Computed values

* monoclinic Br₄CoMn [C2/m]: HSE06 theoretical band gap 3.20 eV
* Ga2GeO5 [Cmcm], Sb on Ge's site: r2SCAN with HSE06 band edges (remark: further charges may be stable) transition level ε(+1/-1) measured from the VBM 4.25 eV, transition level ε(+1/-1) measured down from the CBM 0.29 eV
* WSn2S6 [C2/m], +2% uniaxial strain along [010]: r2SCAN+rVV10 average volume per atom 22.6 Å³ per atom
* Mn3Rh [I4/mmm]: r²SCAN N(EF) 0.43 per eV per atom
* corundum Al₂O₃, Inᵢ migration, charge state +1: r²SCAN migration barrier along [0 0 1] 1.58 eV, Em (3D, upper bound) 2.28 eV
* orthorhombic IrNiVW [Pmmm]: PBEsol lowest optical phonon frequency at Γ (imaginary shown as negative) 138.8 cm-1, electron-phonon coupling constant λ 0.361, conduction-electron mean free path at 300 K 8.139 nm
* monoclinic CsF₆Ge₂Rb [Pm], using the CsKGe₂F₆ cell parameters: HSE06 (remark: without LO-TO splitting) top zone-centre optical mode 565 cm-1
* chalcostibite-type CuSbSe₂, T = 300 K: r2SCAN+rVV10 intragranular κ_lat along the a axis (grain size 100 nm) 1.1 W m-1 K-1, intragrain lattice thermal conductivity along b for a grain size of 100 nm 1.7 W m-1 K-1, c-axis lattice thermal conductivity of a single 100 nm grain 0.67 W m-1 K-1
* orthorhombic BaNiSe₃Y [Cmcm]: r2SCAN+rVV10 electric field gradient (EFG) Vzz at barium nuclei 2.55 ×10²¹ V/m², Ba quadrupolar asymmetry parameter ηQ 0.42, absolute value of the nuclear quadrupole coupling constant of barium 14.5 MHz, Ba NQR frequency ν_NQR (highest line) 7.48 MHz, electric field gradient (EFG) Vzz at yttrium nuclei -1.53 ×10²¹ V/m², Y quadrupolar asymmetry parameter ηQ 0.99
* rhombohedral Ca₃S₈SnSr₃ [R3̄m], uniaxial strain ∥ [112̄0]: +3%: PBEsol lowest optical phonon frequency at Γ (imaginary shown as negative) 73.32 cm-1
* monoclinic NiO₈P₂Sn [P2₁/m]: r2SCAN+U rms atomic displacement of nickel per Cartesian direction at 298 K 0.077 Å, rms atomic displacement of tin per Cartesian direction at 298 K 0.065 Å, rms atomic displacement of phosphorus per Cartesian direction at 298 K 0.067 Å, rms atomic displacement of oxygen per Cartesian direction at 298 K 0.085 Å
* orthorhombic AlNiZn [Imma]: r²SCAN mean density of states in a window of roughly ±0.2 eV centred on EF 0.343 states/eV per atom
* monoclinic CaFeOS [P2₁], biaxial ε∥ = -1.2%, (100) plane: HSE06 cell length a 3.803 Å, length of lattice vector b 5.696 Å, cell length c 6.757 Å, crystal density 3.396 g/cc, mean NN distance 2.137 Å, d_min(Ca–first shell) 2.301 Å
* cubic La₃O₁₂Sb₅ [I4̄3m]: r²SCAN CBM effective mass 4.60 m₀
* Ca2InSbO6 [P21/c]: r²SCAN average second-order on-site IFC of Ca atoms 127 N/m, average second-order on-site IFC of In atoms 275 N/m, average second-order on-site IFC of Sb atoms 587 N/m, average second-order on-site IFC of O atoms 195 N/m
* tetragonal Ag₂MgSr₅ [I4/mcm]: r²SCAN R(450 nm) 63 %, R(550 nm) 73 %, R(633 nm) 74 %, R(650 nm) 73 %
* tetragonal Gd₂O₂Te [I4/mmm]: r²SCAN average volume per atom 19.8 Å³ per atom [observed: volume = 19.67 Å³/atom (diffraction)]
* rhombohedral CNZr₂ [R3̄m]: r²SCAN shear modulus 180 GPa, elastic modulus (E) 436 GPa
* rhombohedral N₃WY [R3̄]: r²SCAN crystal density 8.16 g/cc, energy above the convex hull of competing phases 130 meV/atom, cohesive energy per atom 6.38 eV per atom
* tetragonal MgMo₂Si₂ [P4/mbm]: r²SCAN R(450 nm) 45 %, R(550 nm) 48 %, R(633 nm) 52 %, R(650 nm) 52 %
* monoclinic Mg₂N₃Ta [C2/c]: r²SCAN ε∞ 5.58, ε_ion 16.4, optical index n 2.36, birefringence magnitude 0.361, below-bandgap Fresnel reflectance 0.164, optical polarizability 10.6 Å³ per formula unit
* orthorhombic F₆NO₂Ru [Cmmm]: r2SCAN+rVV10 4d orbital population per Ru atom (occupied states) 5.2, centre of gravity of the occupied Ru 4d states with respect to the top of the valence band -4.14 eV, 2p orbital population per N atom (occupied states) 2.2, centre of gravity of the occupied N 2p states with respect to the top of the valence band -10.84 eV, 2p orbital population per O atom (occupied states) 3.9, centre of gravity of the occupied O 2p states with respect to the top of the valence band -7.78 eV
* orthorhombic Ag₂S₆TeV₃ [Amm2]: r²SCAN real part of the dielectric function at 633 nm 11, imaginary relative permittivity (2nk) at 633 nm 15
* cubic Ca₁₂Pd₆Sn [Im3̄]: r²SCAN average Bader volume of Ca 18.0 Å^3, average Bader volume of Pd 40.9 Å^3, average Bader volume of Sn 69.3 Å^3
* tetragonal BaCuFS [P4/nmm], Mn_Cu center: r2SCAN with HSE06 band edges ZPL (h⁺ capture at q = 0) 2.16 eV, relaxation energy for hole capture in charge state 0 0.40 eV, avg. phonon energy (h⁺ capture at q = 0) 26 meV, lower bound on the Huang–Rhys factor S for hole capture in charge state 0 15.0, emission peak energy for radiative hole capture in charge state 0 1.76 eV
* BaGe7P12 [R-3]: r²SCAN rms atomic displacement of barium per Cartesian direction at 0 K 0.049 Å, rms atomic displacement of germanium per Cartesian direction at 0 K 0.041 Å, rms atomic displacement of phosphorus per Cartesian direction at 0 K 0.050 Å
* strontiofluorite (F₂Sr), based on the r2SCAN crystal structure: evGW0 theoretical min. direct gap 11.71 eV
* orthorhombic BaHN [Cmcm]: HSE06 theoretical min. direct gap 2.59 eV, theoretical band gap including spin-orbit coupling 2.36 eV
* orthorhombic Al₂Ca₂O₅ [Fmmm]: PBEsol (remark: doubtful) harmonic average of the effective mass of holes over crystal directions 1.266 m₀
* rhombohedral Fe₃Mn₂O₂₄P₆Sb [R3]: r2SCAN+U second-order elastic constant C15 -0.4 GPa
* rhombohedral S₂Sb₂Se [R3̄m], 3 GPa: HSE12 theoretical lowest direct band-gap energy E_dir 0.696 eV [observed: S2Sb2Se (alloy, Pnma): band gap = 1.42 eV (film, optical transmission)]
* monoclinic C₄H₃FN₂O₂ [P2₁/c]: r2SCAN+rVV10 shifted to the HSE06 gap refractive index (589 nm, 20° from c) 1.47, RI at 589 nm (along b) 1.82, index of refraction at 37° to the a-axis for a wavelength of 589 nm 2.06